Computed values

Formula; Symmetry; System; Functional; B_0 [GPa]; measured
cubic Pa₂TcCu; Fm-3m; -; r2SCAN; 135; -
orthorhombic Tl₂HgO₂; C222₁; -; r²SCAN+rVV10; 29; -
tetragonal W₂RuCu; I4/mmm; -; PBEsol; 290; -
zinc-blende GaSb; -; pressurized to 3 GPa; PET-OMAD-S (machine-learned potential); 62; GaSb (zincblende, F-43m) at ambient pressure: bulk modulus 56.3 GPa
hexagonal Re₃N; P-6m2; -; r2SCAN; 417; bulk modulus 395 GPa (hexagonal, powder, experimental bulk modulus from cited work)
ScBe4Al; F-43m; -; r2SCAN; 104; -
trigonal Cs₂RbCl₃; P-3m1; -; PET-OMAD-S (machine-learned potential); 18; -
tetragonal MgZn₂Se₃; I-4m2; -; PET-OMat-S (machine-learned potential); 52; -
LaMgCu; P-62m; -; r2SCAN; 50; -
cubic Ce₃Ga; Pm-3m; -; r2SCAN; 40; -
CdSc2Se4; I-4; -; PET-OMAD-S (machine-learned potential); 22; -
tetragonal ScAl₂N₃; I-4m2; -; PET-OMAD-S (machine-learned potential); 175; -